DFT results

tetragonal BiCoO3 (P4mm) by r2SCAN -> net magnetization 0.00 Bohr magnetons per atom
orthorhombic BaCr3O4 (#65), same cell size and shape as BaMn3O4 by r2SCAN -> net magnetization 1.48 Bohr magnetons per atom
cubic Li6NiH8 (#225) by r2SCAN -> net magnetization 0.00 Bohr magnetons per atom
PbNi2F6 (P-31m) by PBEsol -> net magnetization 0.44 Bohr magnetons per atom
tetragonal Co2B (#140), FM state by N12 -> net magnetization 0.56 Bohr magnetons per atom [expt.: Co2B (I4/mcm): net moment 0.54 μB/atom (at a low temperature, by magnetometry, on a single crystal)]
tetragonal TiVGa (#129) by r2SCAN -> net magnetization 0.00 Bohr magnetons per atom
monoclinic Fe4NiIr (#11) by r2SCAN -> net magnetization 2.15 Bohr magnetons per atom
orthorhombic SrTaS3 (#62) by r2SCAN -> net magnetization 0.00 Bohr magnetons per atom
AlN by HSE06 -> net magnetization 0.00 Bohr magnetons per atom
triclinic C12H28Cl2CuN4O10 (#2) by r2SCAN+rVV10 -> net magnetization 0.02 Bohr magnetons per atom
CaTaSbO6 (P2/c) by HSE06 -> net magnetization 0.00 Bohr magnetons per atom
tetragonal Co4Pt (#87) by r2SCAN -> net magnetization 1.61 Bohr magnetons per atom
Ni8O7 (P-3m1) by r2SCAN -> net magnetization 0.04 Bohr magnetons per atom
rhombohedral TbBiSe3 (#160) by r2SCAN+rVV10 (remark: 4f moments left out) -> net magnetization 0.00 Bohr magnetons per atom
tetragonal ScMn4As2 (#136) by r2SCAN -> net magnetization 0.00 Bohr magnetons per atom
monoclinic Ru2O2(SO4) (#14) by r2SCAN+U -> net magnetization 0.00 Bohr magnetons per atom
rhombohedral Nb2MnGa3 (#166) by r2SCAN -> net magnetization 0.00 Bohr magnetons per atom
tetragonal NaAu2O4 (#88) by r2SCAN -> net magnetization 0.14 Bohr magnetons per atom
orthorhombic PdRuO4 (#65) by r2SCAN -> net magnetization 0.00 Bohr magnetons per atom
monoclinic Cu4Ni2SiGeO10 (#8) by PBEsol (remark: doubtful: a reported test of magnetic order or of stability may not show what is said of it) -> net magnetization 0.23 Bohr magnetons per atom
trigonal NaPbVF6 (#163) by r2SCAN+U -> net magnetization 0.22 Bohr magnetons per atom
tetragonal LaOI (#129) by r2SCAN+rVV10 -> net magnetization 0.00 Bohr magnetons per atom
C20H20N6NiO10 (P-1) by r2SCAN+rVV10 -> net magnetization 0.04 Bohr magnetons per atom
monoclinic WO2 by optB88-vdW -> net magnetization 0.00 Bohr magnetons per atom
Sr3Cu2O4Cl2 (I4/mmm) by r2SCAN -> net magnetization 0.00 Bohr magnetons per atom
monoclinic Fe3Pt5 (#15) by r2SCAN -> net magnetization 1.47 Bohr magnetons per atom
tetragonal URh2Ge2 (#129) by r2SCAN -> net magnetization 0.00 Bohr magnetons per atom
monoclinic ZnVO3 (#15), FM state by PBEsol -> net magnetization 0.20 Bohr magnetons per atom
tetragonal Ti4Sb2N (#139) by r2SCAN -> net magnetization 0.05 Bohr magnetons per atom
tetragonal BaSr2AlO (#123) by r2SCAN+rVV10 -> net magnetization 0.00 Bohr magnetons per atom
KLiMn5Cu2As5 (P4/nmm) by r2SCAN -> net magnetization 0.00 Bohr magnetons per atom
ZnAl2SiO6 (R3) by r2SCAN+U -> net magnetization 0.00 Bohr magnetons per atom